Calculated properties

Compound, Space group, System, Method, Result, observed
monoclinic Ba₂SnTe₃, "C2/c, monoclinic", -, HSEsol, mean atomic volume 39 Å³/atom, -
tetragonal ZrMnFeSi₂, "I-4m2, tetragonal", -, DFT-r2SCAN, compression modulus 136 GPa, -
yavapaiite (KFe(SO₄)₂), -, -, r²SCAN+U, convex hull distance ΔE_hull 0.0 meV per atom; density ρ 2.88 g/cm3, density 2.88 g/cm³ (yavapaiite)
tetragonal Ni₃Pd, "I4/mmm, tetragonal", -, DFT-r2SCAN, reflectance (λ = 450 nm) 70 %; reflectance (λ = 550 nm) 74 %; reflectance (λ = 633 nm) 71 %; reflectance (λ = 650 nm) 72 %, -
potassium graphite (KC₈), -, -, DFT-r2SCAN, resistivity at 300 K with current parallel to a 7.1 micro-ohm cm; ρb(300 K) 7.2 micro-ohm cm; ρ (I ∥ c) at 300 K 240 micro-ohm cm, "resistivity 9.09 μΩ cm (stage-1 graphite intercalation compound, in the basal plane, 298 K, conductivity), resistivity 515 μΩ cm (along c, 300 K, stage 1)"
chalcopyrite-type ZnSiP₂, -, -, DFT (LDA), compression modulus 98 GPa, bulk modulus 97.5 GPa (powder)
orthorhombic LaSc₂Te₄, "Cmcm, orthorhombic", -, r²SCAN+rVV10, density of states at the Fermi level with spin-orbit coupling 0.47 per eV per atom, -
triclinic Zn₂InF₈, "P-1, triclinic", -, r²SCAN+rVV10, μ_0M_s 0.084 T, -
monoclinic SrCu₂Sn₂, "C2/m, monoclinic", -, DFT-r2SCAN, ħω_p 4.86 eV; root-mean-square Fermi velocity 7.38 ×10⁵ m/s; ρ0 × λ 15.9 ×10⁻¹⁶ Ω m²; smallest intraband plasma frequency 4.06 eV; maximum Drude plasma frequency 5.34 eV; ρλ product along the best axis 13.9 ×10⁻¹⁶ Ω m², -
tetragonal Zr₈MgAl, "P4/m, tetragonal", -, DFT-PBEsol, DOS near EF (about ±0.2 eV) 1.009 states/eV per atom; G_VRH 39.25 GPa; Young's modulus E in the Hill approximation 103.0 GPa; elastic stiffness c11 136.7 GPa; elastic stiffness c12 55.09 GPa; elastic stiffness c13 80.59 GPa, -
LiLa2InS5, Cmc21, -, DFT-r2SCAN, Vzz at the Li nucleus -0.064 ×10²¹ V/m²; asymmetry parameter η of the Li EFG tensor 0.94; absolute value of eQV_zz/h at the lithium nucleus 0.062 MHz; highest ν_NQR(Li) 0.035 MHz; Vzz at the In nucleus 4.38 ×10²¹ V/m²; asymmetry parameter η of the In EFG tensor 0.03, -
monoclinic Ti₂Pd₄Au₃, "C2/m, monoclinic", -, DFT-r2SCAN, wavelength at the reflectance minimum 630 nm; R at the reflectance dip 54 %, -
YSc2Ni9, R-3m, -, r²SCAN + SOC, orbital magnetic moment of scandium with spins along c -0.002 μB; orbital moment μL of Y for spins parallel to the a axis -0.002 μB; orbital moment μL of Sc for spins parallel to the a axis -0.003 μB, -
monoclinic Na₂Li₃IrO₆, "C2/m, monoclinic", -, DFT-r2SCAN, μ_Ir 0.80 μB, -
cubic YScRu₂, "Fm-3m, cubic", -, DFT-r2SCAN, real part of the dielectric function at 633 nm 3.5; imaginary part of the dielectric function at 633 nm 10, -
Na3CuTa4O12, R3, (10-10) surface, DFT-r2SCAN, specific surface energy 1.2 J/m², -
monoclinic CsRbLi₃Br₅, "Cm, monoclinic", -, DFT-r2SCAN, lowest optical phonon frequency at Γ (imaginary shown as negative) 33.46 cm^-1, -
Mg2P2Se6, R-3, -, DFT-HSE06, high-frequency dielectric constant ε∞ 5.84; refr. index 2.42; birefringence 0.422; normal-incidence reflectance below the band gap 0.172; electronic contribution to the polarizability 35.2 Å³ per formula unit, -
monoclinic Li₂B₂O₄(OH)₄, "P2₁/c, monoclinic", -, r²SCAN and r²SCAN+rVV10, "ωLO,max 3593 cm^-1", -
orthorhombic K₂BiMoO₄(PO₄), "Ibca, orthorhombic", -, DFT-r2SCAN, high-frequency dielectric constant ε∞ 3.05; ionic dielectric constant ε_ion 11.5; refr. index 1.75; birefringence 0.038; normal-incidence reflectance below the band gap 0.074; electronic contribution to the polarizability 21.0 Å³ per formula unit, -
orthorhombic Zr₃PdPt₂ZnIn₂, "Amm2, orthorhombic", -, DFT-r2SCAN, shear elastic modulus 64.7 GPa; E 169 GPa; Poisson ratio 0.31; density ρ 10.5 g/cm3; B 144 GPa; Ranganathan–Ostoja-Starzewski anisotropy index 0.27, -
Ir₀.₅Pb₀.₅O₂, "P4₂/mnm, tetragonal", chemically disordered alloy, DFT-r2SCAN, mean magnitude of ms(Ir) inside atomic spheres 0.34 μB; mean magnitude of ms(O) inside atomic spheres 0.07 μB, -
Y2O2Te, P63/mmc, -, r²SCAN shifted to the HSE06 gap + SOC, zero-frequency electronic refractive index 2.44; high-frequency dielectric constant ε∞ 5.96; real part of the complex refractive index at 589 nm 2.60; long-wavelength refractive-index anisotropy 0.096; double refraction for 589 nm light 0.078; direct optical absorption onset E_onset at 1 μm⁻¹ 2.21 eV, -
monoclinic C₂H₈INS, "P2₁/c, monoclinic", -, r²SCAN+rVV10, E_form -0.3 eV per atom, -